ThAg8Al4 (I4/mmm); r²SCAN; density 8.32 g/cm³; energy above competing phases 127 meV/atom; cohesive energy 3.38 eV/atom; states at Fermi level 0.41 per eV per atom
SrIr2CuGa4 (R-3m); r²SCAN; colour CIELAB (L*) 78; colour CIELAB (a*) 2; colour CIELAB (b*) 7; colour CIELAB (C*) 7
bcc Cs (110) covered by tetragonal WSi2 (001); r²SCAN+rVV10; work of separation 0.972 J/m²; shortest distance across 3.41 Å; contact potential 2.51 eV
Sr3Ir4Ga2 (C2/m); r²SCAN; colour CIELAB (L*) 72; colour CIELAB (a*) 2; colour CIELAB (b*) -2; colour CIELAB (C*) 2
MgNiBr4 (R-3m); HSE; calculated least direct gap 3.81 eV
Cu2InGaTe2Se2 (C2), Mg_Cu defect, site 2b at 0 0.27 0.5; r²SCAN+rVV10 with HSE06 band edges; transition level above valence band (+1/0) 0.97 eV; transition level below conduction band (+1/0) 0.01 eV
In4Ge (C2/m); r²SCAN; resistivity times mean free path along worst axis 11.0 ×10⁻¹⁶ Ω m²
cubic TiN (100)/cubic TiPtSn (110) interface; r²SCAN+rVV10 with HSE06 band edges (remark: this method failed a lab check: a barrier's change between two metals on one substrate); electron barrier 0.915 eV; hole barrier 0.291 eV
CaCu2Au4 (I4/mmm); r²SCAN; volume 17.6 Å³ per atom
ZrO2 (P42/nmc), Ir on Zr's site; HSE; transition level above valence band (0/-1) 3.24 eV; transition level below conduction band (0/-1) 2.48 eV; transition level above valence band (-1/-3) 3.69 eV; transition level below conduction band (-1/-3) 2.03 eV
Ti4As3 (I-43d); r²SCAN; wavelength (dip in reflectance) 410 nm; reflectance (dip in reflectance) 38 %
FeCo (R-3m); GGA-PBEsol; density of states within about 0.2 eV of the Fermi level 1.393 states/eV per atom; mean Fermi velocity 2.612 10⁵ m/s; spin polarisation near the Fermi level -17.37 %; largest spin moment on one atom 2.255 μB; magnetocrystalline anisotropy (positive for an easy axis) -0.057 meV/atom; magnetocrystalline anisotropy per volume (positive for an easy axis) -0.846 MJ/m³ [measured: Fe0.5Co0.5 (alloy): magnetic anisotropy constant = -0.0068 MJ/m³ (293 K, K1; composition in %); FeCo (Pm-3m): ordered moment = 2.8 μB (for Fe, ordered alloy, approximate, neutron diffraction and magnetization)]
PbBAsO5 (P31), electrons; r²SCAN with spin–orbit coupling; Seebeck coefficient at 300 K (doping 1e+18 per cm³) -585 μV/K; Seebeck coefficient at 300 K (doping 1e+19 per cm³) -388 μV/K; Seebeck coefficient at 300 K (doping 1e+20 per cm³) -198 μV/K; Seebeck coefficient at 300 K (doping 1e+21 per cm³) -50 μV/K
FrRu2O8 (R-3m); r²SCAN; mean spins with what they induce (Ru) 0.50 μB
BiTe (P-3m1); r²SCAN+D4; net magnetic moment 0.00 μB per atom
(100)-oriented Y2Sc3GaN6 surface (C2/m), 6.9 Å film; GGA-PBEsol; surface energy 0.94 J/m²
La2SnBi6 (C2/m); r²SCAN+rVV10; elastic constant (C11) 49.6 GPa; elastic constant (C12) 30.9 GPa; elastic constant (C13) 23.0 GPa; elastic constant (C22) 72.1 GPa; elastic constant (C23) 43.5 GPa; elastic constant (C33) 71.2 GPa
Ba2CaGa2O6 (I4/mmm); r²SCAN; field gradient Vzz (Ba) 2.29 ×10²¹ V/m²; field gradient's asymmetry (Ba) 0.00; quadrupole coupling size (Ba) 13.1 MHz; highest NQR line (Ba) 6.53 MHz; field gradient Vzz (Ca) -1.35 ×10²¹ V/m²; field gradient's asymmetry (Ca) 0.00
Rb2LiInBi2 (Ibam); r²SCAN+rVV10; energy above hull 0.0 meV/atom; cohesive energy 2.38 eV/atom; density 5.54 g/cm³; formation energy with spin-orbit coupling -0.538 eV/atom
Cd4SnSe5 (I4/mmm); MACE-MPA-0 (machine-learned potential); elastic constant C44 20.65 GPa; Poisson's ratio (Hill average) 0.306; longitudinal speed of sound in a polycrystal 3.597 km/s; transverse speed of sound in a polycrystal 1.901 km/s; elastic Debye temperature 218.2 K
Pa4H15 (I-43d); r²SCAN; states at the Fermi level per eV per atom of its element (Pa 6d) 0.14; states at the Fermi level per eV per atom of its element (Pa 5f) 1.14; states at the Fermi level per eV per atom of its element (H 1s) 0.003
half-Heusler GdNiBi; r²SCAN with spin–orbit coupling; orbital moments (spins along [1 −1 1], Ni) 0.010 μB; orbital moments (spins along [110], Ni) 0.004 μB
MoCrGa (I4mm); r²SCAN; mean Bader charge (Mo) -0.13 e; mean Bader charge (Cr) 0.39 e; mean Bader charge (Ga) -0.26 e
β-Mg2Si; r²SCAN; formation energy -0.20 eV per atom [measured: formation enthalpy = -67 kJ/mol]
SrAuP (I-4m2), (100) surface, 6.4 Å film; GGA-PBEsol; surface energy 1.00 J/m²
Pd5Au2Bi (I4/mmm); r²SCAN (remark: metallic, and in good metals electrons carry most of the heat); bulk over shear modulus 4.46; longitudinal sound speed 3.77 km/s; transverse sound speed 1.57 km/s; mean sound speed 1.77 km/s; Debye temperature 207 K; minimum lattice thermal conductivity 0.59 W/(m K)
Sr2Zn2GeSn (P-6m2); GGA-PBEsol; density of states within about 0.2 eV of the Fermi level 0.289 states/eV per atom; shear modulus (Hill average) 33.12 GPa; Young's modulus (Hill average) 80.14 GPa; elastic constant C11 114.5 GPa; elastic constant C12 28.28 GPa; elastic constant C13 26.50 GPa
C12H8FeN10 (C2/m); r²SCAN with spin–orbit coupling; undoped conductivity over relaxation time (best conducting, 900 K) 0.0015 ×10¹⁸ per Ω m s; undoped conductivity over relaxation time (second, 900 K) 0.00026 ×10¹⁸ per Ω m s; undoped conductivity over relaxation time (third, 900 K) 0.00012 ×10¹⁸ per Ω m s
Cu3Al (I4/mmm); r²SCAN; bulk modulus 152 GPa
Mg2ZnGa5 (Pbam); r²SCAN; elastic constant (C44) 15.2 GPa; elastic constant (C55) 15.2 GPa; elastic constant (C66) 26.4 GPa
La6CoPtAu2 (P21/c); r²SCAN; states at Fermi level with spin-orbit coupling 1.03 per eV per atom
K3LiU2S6 (C2/m); r²SCAN+rVV10; plasma frequency 0.38 eV; rms Fermi velocity 1.06 ×10⁵ m/s; resistivity times mean free path 382 ×10⁻¹⁶ Ω m²; lowest plasma frequency 0.07 eV; highest plasma frequency 0.53 eV; resistivity times mean free path along best axis 205 ×10⁻¹⁶ Ω m²